At the r2SCAN+rVV10 level, the (121) face of Na<sub>5</sub>In<sub>2</sub>Ga<sub>3</sub>O<sub>10</sub> (space group I-4) (remark: may be polar) shows a surface energy of 1.27 J/m2.

According to DFT (r2SCAN), AgMgF6 (space group P-1) has an electron mass (at 14° from [10−1]) of 6.8 m_e and an electron mass (at 6° from [011]) of 13 m_e.

At the PET-OMat-S (machine-learned potential) level, indium gallium zinc oxide (space group R3m) (uniaxial strain ∥ [1-100]: -0.75%) shows a volume of 12.1 Å³/atom.

According to r2SCAN shifted to the HSE06 gap, Ba<sub>3</sub>LaTa<sub>3</sub>O<sub>12</sub> (space group R3m) has a refractive index at 589 nm (across c) of 2.18 and a refractive index at 589 nm (along c) of 2.12. As measured, Ba3LaTa3O12 (phase not stated) has a refractive index of 2.161 (at 589 nm, middle principal value).

According to hybrid DFT (HSE06), titanium monosulphide (space group P-6m2) (under biaxial strain of +2.4% in the (11-20) plane, other dimensions fixed) has a density of states within about 0.2 eV of the Fermi level of 0.096 states/eV per atom.

According to hybrid DFT (HSE06), NiP4 (space group P21/c) has a computed band gap of 0.00 eV.

At the DFT (PBEsol) level, monocalcium gallate (space group P2<sub>1</sub>) (remark: without LO-TO splitting) shows a top optical phonon of 761 cm-1.

According to DFT (r2SCAN), ordered Hf<sub>0.5</sub>Zr<sub>0.5</sub>O<sub>2</sub> (space group Pc) has a static permittivity of 23.6. Experimentally, Hf0.5Zr0.5O2 (alloy, mixed orthorhombic/tetragonal) has a static permittivity of 61 (298 K, 10 nm ALD film, oxygen-deficient (0.1 s ozone dose), 1 kHz, zero bias, small-signal capacitance).

At the HSE06+D3(BJ) level, P (space group Pa-3) (at 1.5 GPa) shows a volume of 13.2 Å³/atom. As measured, P (Cmce) at ambient pressure has a volume of 19.03 Å³/atom (293 K, diffraction).

At the DFT (r2SCAN) level, the (001) face of Cu<sub>3</sub>AlSe<sub>4</sub> (space group I-42m) (outermost layer half a layer of Cu, subsurface 2 Se) shows a tensile surface stress averaged over directions of -0.1 N/m.

At the DFT (r2SCAN) level, Li2Pb3NpS6 (space group C2/m) shows a sizes of spin moments (with spin-orbit coupling, Np) of 2.80 μB.

According to r2SCAN+rVV10, the (100) face of As<sub>4</sub>O<sub>5</sub>Cl<sub>2</sub> (space group P2<sub>1</sub>/c) has a surface energy of 0.10 J/m2.

According to RPA@r2SCAN, rhombohedral BiAlO<sub>3</sub> has an energy of formation of -2.33 eV/atom.

At the DFT (r2SCAN) level, Fe<sub>3</sub>GeO<sub>4</sub> (space group I-42m) (remark: not the ground state) shows a lattice constant a of 4.619 Å, a lattice constant c of 9.583 Å, a density of 4.941 g/cm³, a mean distance to the nearest neighbour of 1.993 Å, a shortest distance from O to its first shell of neighbours of 1.952 Å and a longest distance from O to its first shell of neighbours of 2.260 Å.

According to DFT (r2SCAN), Zr<sub>3</sub>Fe<sub>8</sub>Sn (space group R3m) has a states at the Fermi level per eV per atom of its element (Zr 4d) of 0.29, a states at the Fermi level per eV per atom of its element (Fe 3d) of 0.31, a states at the Fermi level per eV per atom of its element (Sn 5s) of 0.017 and a states at the Fermi level per eV per atom of its element (Sn 5p) of 0.23.

At the r2SCAN+SOC level, K<sub>4</sub>Pd(PO<sub>4</sub>)<sub>2</sub> (space group C2/m) shows a valence spin splitting of 0.00 meV, a valence spin splitting coefficient α of 0.00 eV Å, a conduction spin splitting of 0.00 meV and a conduction spin splitting coefficient α of 0.00 eV Å.

According to DFT (r2SCAN), the (01-12) surface of CoRhO3 (space group R3c) (no spin) (remark: may be polar) has a surface energy of 1.68 J/m2.

At the dielectric-dependent PBE0 level, the GaN–amorphous Mg<sub>0.8</sub>Ti<sub>0.2</sub>O<sub>1.2</sub> interface (remark: a learned potential made the glass) shows a computed insulator gap of 6.013 eV.

At the hybrid DFT (HSE06) level, CdInPSe (space group R3m) shows a computed smallest direct gap of 1.341 eV and a hole mass (harmonic mean over directions) of 0.206 m_e.

According to DFT (r2SCAN), Li<sub>3</sub>GaRh<sub>2</sub>O<sub>6</sub> (space group C2/m) has an energy above hull of 3 meV/atom, a cohesive energy of 4.64 eV/atom and a density of 5.89 g/cm³.

At the DFT (r2SCAN) level, Y12SnSi4S28 (space group P1) shows a bulk modulus of 69 GPa.

According to DFT (r2SCAN), LiB<sub>6</sub>N<sub>4</sub> (space group P-3m1) has a density of 2.08 g/cm³ and a cohesive energy of 6.17 eV/atom.

At the DFT (r2SCAN) level, LaRhAl<sub>4</sub>Si<sub>2</sub> (space group P4/mmm) shows an interband ε2 (3 eV) of 16 and an interband ε2 (5 eV) of 10.

At the DFT (r2SCAN) level, Mg3CdTi4N8 (space group P1) shows a hole mass (harmonic mean over directions) of 0.958 m_e.